When C (Fd-3m) is measured, the band gap is 5.5 eV (diamond, bulk). Within WC, C (Fd-3m) is found to have a calculated bandgap energy of 4.07 eV. NH4CaBr3 (Pnma) was studied in HSE, where its calculated bandgap energy equals 5.53 eV. Ba2MgZnAl (Cm) was studied in DFT-LDA, where its calculated bandgap energy equals 0.00 eV. Measurements on Bi2Se3 (R-3m) find a band gap of 0.16 eV (layered, ambient-pressure phase, optical). Within HSE, rhombohedral Bi2Se3 (R-3m) is found to have a calculated bandgap energy of 0.68 eV. Within HSE, As6Ba2O11 (P1) is found to have a calculated bandgap energy of 4.49 eV. Y2FeC2 (C2/m) was studied in HSE, where its calculated bandgap energy equals 0.00 eV. RbK2LiPb4 (Cmcm) was studied in HSE, where its calculated bandgap energy equals 0.38 eV. As measured, PdTe (P63/mmc) has a band gap of 0 eV (a metal, no gap). Within HSE, PdTe (Imm2) is found to have a calculated bandgap energy of 0.00 eV. Within HSE, GeSi4Sn (Cm) is found to have a calculated bandgap energy of 0.83 eV. ZnCdN4F4 (C2/m) was studied in PBE0, where its calculated bandgap energy equals 7.38 eV. Within DD-RSH-CAM with spin-orbit coupling, CdAlSbTe (Pmn21) is found to have a calculated bandgap energy of 1.76 eV. Within DD-r2SCANH, O3Sr2Zn (P-3m1) is found to have a calculated bandgap energy of 4.95 eV. KSbO3 (R-3) was studied in HSE, where its calculated bandgap energy equals 4.72 eV. PdSnTe (P213) was studied in HSE, where its calculated bandgap energy equals 0.00 eV. CdGa4P4Te (R3m) was studied in SOGGA, where its calculated bandgap energy equals 0.00 eV. CrO6Sn2 (P42/mnm) (uniaxial [110] strain of -2.4%) was studied in r²SCAN, where its calculated bandgap energy equals 0.35 eV. When BiNbO4 (phase not stated) is measured, the band gap is 2.6 eV. BiNbO4 (Cc) was studied in r²SCAN, where its calculated bandgap energy equals 3.80 eV. SSe2TeZn4 (I-4) was studied in GGA-PBEsol, where its calculated bandgap energy equals 1.22 eV. NpO12Pt3Rb2 (R-3m) was studied in HSE, where its calculated bandgap energy equals 0.00 eV. Within HSE, HfN4Na2U (P2/m) is found to have a calculated bandgap energy of 2.27 eV. Within GW (G0W0 from HSE06), GaO (Immm) (at a pressure of 4 GPa) is found to have a calculated bandgap energy of 4.31 eV. Within HSE, chalcopyrite N2SnZn is found to have a calculated bandgap energy of 1.18 eV. Within HSE, Y2MgRhO6 (R3) is found to have a calculated bandgap energy of 1.62 eV. Within HSE, BBr2Ca2O3Rb (R32) is found to have a calculated bandgap energy of 5.41 eV. Within HSE, C6H6O2S (P21/c) is found to have a calculated bandgap energy of 3.06 eV. Within HSE, Ca3LiO6Ru (R-3c) is found to have a calculated bandgap energy of 2.85 eV. Within r2SCAN+D4, K2Na2OSe (P4mm) ((100) plane strained biaxially by +1.6%) is found to have a calculated bandgap energy of 2.22 eV. Al7GaN8 (Cm) was studied in r²SCAN, where its calculated bandgap energy equals 4.47 eV. In experiments on PdV3 (Pm-3n), the band gap is 0 eV (A15, a metal, no gap). Within BEEF-vdW, A15 PdV3 (Pm-3n) is found to have a calculated bandgap energy of 0.00 eV. Within r²SCAN, Pd13Ga5 (C2/m) is found to have a calculated bandgap energy of 0.00 eV. HgMnO2Se2Sr2 (Cm) was studied in PBEsol+DMFT, where its calculated bandgap energy equals 1.27 eV. F3Na3O3W (R3) (uniaxial [0001] strain of +1.2%) was studied in HSE, where its calculated bandgap energy equals 6.19 eV.